Calculated properties

NiSO$_4$ in Pmn2$_1$, no. 31 by r²SCAN+U → volume 10.5 Å³ per atom; vs lab value: NiSO4 (Cmcm): volume = 10.68 Å³/atom (diffraction)
Hf$_3$ScTi$_4$P$_4$ in I4mm, no. 107 by PBEsol → volume 15.7 Å³ per atom
Yb2Pd3Ga9 in C2/c by r2SCAN → volume 16.9 Å³ per atom; vs lab value: volume = 17.00 Å³/atom (298 K, diffraction)
h-WO$_3$ in P6/mmm, no. 191 by r2SCAN → volume 15.1 Å³ per atom; vs lab value: volume = 14.99 Å³/atom (diffraction)